- Si2GeSn (space group P3m1, No. 156): HSE06 (remark: doubtful) calculated lowest direct bandgap 0.306 eV
- hexagonal molybdenum disilicide, +1.6% biaxial strain parallel to (10-10), zero out-of-plane strain: WC (remark: doubtful: the gap is so narrow that the bands may be crossed or inverted) calculated lowest direct bandgap 0.528 eV
- C6H2B2Cl2O4 (space group P-1, No. 2), under 2 GPa: DD-RSH-CAM calculated lowest direct bandgap 6.059 eV
- InAlO3 (space group R3m), at 6 GPa: MN12-SX calculated lowest direct bandgap 3.872 eV
- RbKMgO2 (space group I4mm), on the lattice of RbKCdO2: PBEsol+U calculated lowest direct bandgap 0.951 eV
- double perovskite Cs2AgAuCl6 (space group I4/mmm, No. 139): B3LYP calculated lowest direct bandgap 1.557 eV
- Cs2NaScH6 (space group Fm-3m): rSCAN calculated lowest direct bandgap 3.294 eV
- KLuSe2 (space group P-3m1, No. 164): HSE06 calculated lowest direct bandgap 3.474 eV
- C12H32N2Se9 (space group C2): HSE06+D3(BJ) calculated lowest direct bandgap 2.580 eV, directional harmonic mean hole mass ⟨1/mh*⟩⁻¹ 3.446 m_0, Hill shear modulus 2.68 GPa, Hill-averaged Young's modulus 7.26 GPa, Poisson's ratio (Hill) 0.353
- ScGaAlN3 (space group P3m1, No. 156), -0.5% [1-100] uniaxial strain: OFR2 calculated lowest direct bandgap 2.128 eV
- SbGaCl6 (space group C2, No. 5): evGW@r²SCAN calculated lowest direct bandgap 5.524 eV, median photon energy hν for optical transitions 9.532 eV
- Pb3SrTa2O9 (space group P-3m1, No. 164): MS0 calculated lowest direct bandgap 2.915 eV
- CaSnP2O8 (space group C2/m, No. 12): HSE06 calculated lowest direct bandgap 5.717 eV
- tetradymite (Bi2Te2S), sheared by +2.25% between the [1-100] and [0001] axes: M06-SX calculated lowest direct bandgap 0.822 eV; vs measured: unstrained Bi2Te2S (R-3m): band gap = 0.22 eV (polycrystal, from the Seebeck coefficient against temperature)
- chalcopyrite AgGaSe2 (space group I-42d), +1.12% shear strain between [001] and [110]: r²SCAN50 calculated lowest direct bandgap 3.884 eV, median photon energy hν for optical transitions 8.483 eV; vs measured: unstrained AgGaSe2 (I-42d): band gap = 1.8 eV
- TiSi2C3 (space group P63mc, No. 186), +2% [0001] uniaxial strain: GLLB-SC calculated lowest direct bandgap 2.323 eV
- Mg5ZnS4Te2 (space group P3m1, No. 156): Hartree-Fock calculated lowest direct bandgap 7.458 eV
- NaBC (space group P-6m2, No. 187): MN12-SX calculated lowest direct bandgap 1.732 eV
- SrTi3O7 (space group P21/m, No. 11), -1% [100] uniaxial strain: PBEsol calculated lowest direct bandgap 2.752 eV
- Sc3AlN4 (space group Pm-3m), -2.25% uniaxial strain along [001], other dimensions held: B3LYP calculated lowest direct bandgap 1.794 eV
- CaBi2ZrO6 (space group R3, No. 146): r²SCANh calculated lowest direct bandgap 4.428 eV
- Ga3AlP3As (space group Amm2, No. 38): M08-HX calculated lowest direct bandgap 4.045 eV
- Cd3Zn2Te4Se (space group Cm, No. 8): optB86b-vdW calculated lowest direct bandgap 0.532 eV
- wurtzite aluminum phosphide, (0001)-plane biaxial strain: +2%: LDA calculated lowest direct bandgap 1.908 eV; vs measured: unstrained AlP (F-43m): smallest direct gap = 3.6 eV (298 K)